{"formula": "Ni3Sr2Si2", "sg": "Pmma", "xc": "r²SCAN", "average Sr Bader charge [e]": 1.29, "average Ni Bader charge [e]": -0.52, "average Si Bader charge [e]": -0.50}
{"formula": "AlCd2AgTe4", "sg": "I-42m", "case": "antisite Cd on the Ag sublattice", "xc": "r2SCAN+rVV10 with HSE06 band edges", "(0/+) level relative to the valence band maximum [eV]": 1.81, "donor ionization energy (0/+) [eV]": 0.02}
{"formula": "Rb2NbF6", "sg": "P-3m1", "xc": "r²SCAN", "elastic stiffness constant C11 [GPa]": 50.4, "elastic stiffness constant C12 [GPa]": 23.3, "elastic stiffness constant C13 [GPa]": 20.8, "elastic stiffness constant C33 [GPa]": 44.0, "elastic stiffness constant C44 [GPa]": 18.0, "elastic stiffness constant C14 [GPa]": -2.4}
{"formula": "PdSiS3", "sg": "Pmma", "xc": "rev-vdW-DF2", "formation energy [eV atom⁻¹]": -0.51}
{"formula": "high-temperature clinopyroxene CrLiSi2O6", "xc": "r2SCAN+U", "elastic stiffness constant C11 [GPa]": 204, "elastic stiffness constant C12 [GPa]": 104, "elastic stiffness constant C13 [GPa]": 80.9, "elastic stiffness constant C22 [GPa]": 202, "elastic stiffness constant C23 [GPa]": 75.5, "elastic stiffness constant C33 [GPa]": 313}
{"formula": "W2VNb", "sg": "F-43m", "xc": "r²SCAN", "R(450 nm) [%]": 56, "R(550 nm) [%]": 56, "R(633 nm) [%]": 55, "R(650 nm) [%]": 55}
{"formula": "CuAg2Mo", "sg": "I4/mmm", "xc": "MACE-MPA-0 (machine-learned potential)", "softest optical mode frequency at q = 0 (negative if unstable) [cm^-1]": 114.3}
{"formula": "SnCd2Cs4Si", "sg": "Amm2", "xc": "r²SCAN", "V/N [Å³/atom]": 44.0}
{"formula": "Ce2Tl3RbS6", "sg": "C2/m", "xc": "r2SCAN+rVV10", "Ce–S nearest-neighbor distance [Å]": 2.53, "Tl–S nearest-neighbor distance [Å]": 2.96, "Rb–S nearest-neighbor distance [Å]": 3.19}
{"formula": "Na3Sc2NpSe6", "sg": "C2/m", "xc": "r²SCAN", "Sc–Se nearest-neighbor distance [Å]": 2.74, "Na–Se nearest-neighbor distance [Å]": 2.91, "Np–Se nearest-neighbor distance [Å]": 2.91}
{"formula": "UAs2", "sg": "Pnma", "case": "+2.4% biaxial strain in the (100) plane", "xc": "GGA-PBEsol", "a-axis lattice constant [Å]": 6.795, "lattice parameter b [Å]": 3.913, "unit-cell parameter c [Å]": 9.469, "calculated density [g/cm^3]": 10.23, "average nearest-neighbour interatomic distance [Å]": 2.787, "distance from arsenic to the closest atom in its first coordination shell [Å]": 2.626}
{"formula": "thallous chloride", "sg": "Cmcm", "xc": "GW (G0W0 from r2SCAN)", "calculated minimum direct band gap [eV]": 4.08, "Z_VBM": 0.79, "renormalisation factor Z at the conduction-band minimum": 0.83, "calculated band-gap energy (incl. SOC) [eV]": 3.74, "calculated direct gap E_g,dir with spin-orbit coupling included [eV]": 3.87, "observed": "TlCl (Pm-3m): smallest direct gap = 3.42 eV, band gap = 3.2 eV (single crystal, luminescence excitation spectra)"}